{"compound": "Cd0.625Zn0.375S", "space_group": "P63mc", "system": "random alloy", "method": "DFT-HSE06", "calculated fundamental gap including spin–orbit effects [eV]": 2.54, "calculated bowing constant of the band gap [eV]": 0.68}
{"compound": "Li2AcIn", "space_group": "Fm-3m", "method": "r2SCAN+rVV10", "modulus of elasticity in shear [GPa]": 21, "modulus of elasticity [GPa]": 53}
{"compound": "Sr2Pd4Zn3Ge", "space_group": "P-4m2", "method": "DFT-r2SCAN", "reflectance at 450 nm [%]": 56, "reflectance at 550 nm [%]": 62, "reflectance at 633 nm [%]": 67, "reflectance at 650 nm [%]": 68}
{"compound": "Ba₂Am(BO₃)₂", "space_group": "#12", "method": "DFT-r2SCAN", "electron occupation of the 5p subshell per barium atom": 5.9, "normalized first moment of the occupied Ba 5p projected density of states about E_F [eV]": -14.66, "electron occupation of the 6d subshell per americium atom": 1.0, "normalized first moment of the occupied Am 6d projected density of states about E_F [eV]": -6.60, "electron occupation of the 5f subshell per americium atom": 6.9, "normalized first moment of the occupied Am 5f projected density of states about E_F [eV]": -0.40}
{"compound": "Nb₂PdSi₂", "space_group": "#71", "system": "+1.5% [100] uniaxial strain", "method": "PET-OMat-S (machine-learned potential)", "lowest optical-branch frequency at the BZ center (negative for an imaginary mode) [cm-1]": 112.9}
{"compound": "BaPt₂S₃", "space_group": "#92", "system": "La dopant on a Ba site (LaBa), in the growth limit that most favours this defect", "method": "r2SCAN with HSE06 band edges", "midgap formation energy [eV]": 1.09}
{"compound": "Fe₂Pd₈Sb", "space_group": "#12", "method": "r2SCAN + spin-orbit coupling", "MAE per unit volume [MJ/m³]": 0.26, "magnetocrystalline anisotropy (MCA) [meV per magnetic atom]": 0.14, "anisotropy field [T]": 1.2, "magnetic hardness parameter κ": 1.00, "theoretical (BH)_max [kJ/m³]": 66, "spin-only saturation magnetization μ₀M_s [T]": 0.58}
{"compound": "Tl3TiCl7", "space_group": "Cm", "method": "r2SCAN+rVV10", "conduction-band effective mass [m₀]": 4.80}
{"compound": "Ni₂GeF₈", "space_group": "#12", "method": "r2SCAN+U", "hole eff. mass (a direction) [m₀]": 12, "hole effective mass along [010] [m₀]": 20}
{"compound": "Gd₂Mo₂O₇", "space_group": "#88", "method": "r2SCAN+U", "total magnetic moment per atom [μB per atom]": 1.64, "observed": "Gd2Mo2O7 (cubic pyrochlore, Fd-3m): saturation moment per atom = 1.436 μB (powder, 2.5 K, magnetisation)"}
{"compound": "Hf2Pd2In", "space_group": "P4/mbm", "method": "DFT-r2SCAN", "percent change in lattice parameter a per 1% change in volume": 0.31, "axial strain ε_c (%) at a volume strain of 1%": 0.37}
{"compound": "cotunnite (lead(II) chloride)", "system": "shear strain of +1.5% between the [010] and [100] directions", "method": "GW (G₀W₀@HSE06)", "calculated direct gap E_g,dir [eV]": 5.813, "observed": "PbCl2 (Pnma): band gap = 4.86 eV (probably a direct gap, at an unstated temperature, from optical spectra, on microcrystals embedded in NaCl)"}
{"compound": "Pd(001) on Si3N4(0001) (β-silicon nitride structure)", "method": "r2SCAN+rVV10 with HSE06 band edges", "n-SBH [eV]": 4.27}
{"compound": "Sc₂ZrNi₃Al₃", "space_group": "#38", "method": "DFT-r2SCAN", "real permittivity ε′ at 633 nm": 4.4, "imaginary dielectric function ε_2(633 nm)": 27}
{"compound": "AgHg₂GaF₈", "space_group": "#12", "method": "DFT-HSE06", "calculated min. direct gap [eV]": 1.99, "calculated fundamental gap including spin–orbit effects [eV]": 1.71, "calculated direct band gap with SOC [eV]": 1.92}
{"compound": "NaCoAs", "space_group": "#129", "system": "double counting: fixed, bands: pbesol, kelvin: 600", "method": "PBEsol+DMFT at 600 K with a fixed double counting, paramagnetic", "charge gap of the paramagnetic DMFT solution [eV]": 0.0, "m*/m_band (DMFT)": 1.52, "Sommerfeld constant per formula unit calculated within DMFT [mJ/(mol K²)]": 13.9, "largest long-lived local moment along one axis in paramagnetic DMFT [μ_B]": 0.36, "largest equal-time local moment ⟨m_z²⟩^(1/2) from dynamical mean-field theory (DMFT) [μ_B]": 1.48}